We ran PET-OMat-S (machine-learned potential) on tetragonal C₄H₁₂Cl₂CoN₂₀ (P4nc) and found that its volume is 10.5 Å³ per atom. Experimentally, it has a volume of 10.23 Å³/atom (153 K, diffraction).

We ran r2SCAN+U on monoclinic Ba₂CeReO₆ (C2/m) and found that its volume is 15.3 Å³ per atom.